Computed values

Task: estimate the r²SCAN+rVV10 result for C18H14Cl2PdSe2 (P-1).
Answer: formation enthalpy -0.02 eV/atom

Q: What does r²SCAN give for Sc10Ge3Si3 (P-62m)?
A: The (1/ρ)(dρ/dT) at 300 K is 0.38 % per K, the electrical resistivity at 77 K is 12 micro-ohm cm, the ρ_wire (8 nm, 300 K, best of three axes) is 120 micro-ohm cm, the electronic mean free path λ at T = 300 K weighted by contribution to the current is 4.2 nm, the Drude relaxation time at 300 K is 18 fs and the electronic contribution to the thermal conductivity at 300 K (Wiedemann–Franz law) is 8.0 W m-1 K-1.

Task: estimate the r²SCAN+DMFT at 600 K with a fixed double counting, paramagnetic result for ZrMoN (P4/nmm, #129).
Answer: paramagnetic DMFT band gap 0.0 eV, ratio of the DMFT effective mass to the band mass 1.06, Sommerfeld parameter γ per f.u. in dynamical mean-field theory (DMFT) 2.6 mJ/(mol K²), largest instantaneous local magnetic moment along one axis from DMFT 1.72 Bohr magnetons and largest screened local moment along one axis from paramagnetic DMFT 0.00 Bohr magnetons

Q: What does r²SCAN+U give for Na2NiO2 (Cmc21) (at 300 K)?
A: The phonon thermal conductivity in the a direction inside one 100 nm grain is 18 W m-1 K-1, the grain-interior phonon thermal conductivity parallel to b at 100 nm grain size is 3.4 W m-1 K-1 and the lattice thermal conductivity along the c axis within a single 100 nm grain is 3.0 W m-1 K-1.

Task: estimate the r²SCAN+SOC result for conduction-band electrons in Bi3AsS3 (P2_1/m, #11) (remark: The undoped crystal's own electrons and holes change the coefficient by 10 μV/K or more up to 10¹⁹ per cm³ at 300 K, up to 10¹⁹ at 600 K and up to 10²⁰ at 900 K, and the second set's often at heavier doping and lower temperature too. Those values, of which some even have their sign reversed, hang on the gap, and on giving electrons and holes the same relaxation time. r2SCAN usually makes a gap too narrow. HSE06 gives these bands a gap of 0.05 eV).
Answer: S (300 K, doping 1e+18 cm⁻³) -4 μV K⁻¹, S (300 K, doping 1e+19 cm⁻³) -109 μV K⁻¹ and S (300 K, doping 1e+20 cm⁻³) -58 μV K⁻¹

Task: estimate the r²SCAN+rVV10 result for Nb3TeBr4Cl3 (P3m1, #156).
Answer: exfoliation energy normalised by in-plane area 13.3 meV/Å², energy cost per atom of exfoliating a layer 53 meV per atom, work function difference ΔΦ between the two faces of the monolayer 0.20 eV and out-of-plane distance between a layer's outermost nuclei 3.69 Å

Q: What does BLYP give for LiV3O8 (P2_1/m, #11)?
A: The cell volume per atom is 12.2 Å³/atom.
Experiment gives it a volume of 11.48 Å³/atom (diffraction).

Task: estimate the r²SCAN result for YFe6Zn6 (Immm, #71).
Answer: worst-axis resistivity scaling figure of merit ρ_0 × λ 42.9 ×10⁻¹⁶ Ω m²